crystal; space group; method; Reuss-averaged bulk modulus at 300 K from r2SCAN with a Hubbard U correction [GPa]; experimental value
perovskite CaMnO3; Pnma; r2SCAN+U, Reuss's bound at 300 K; 184.2; bulk modulus 173.4 GPa (orthorhombic perovskite, powder, synchrotron XRD in diamond anvil cell)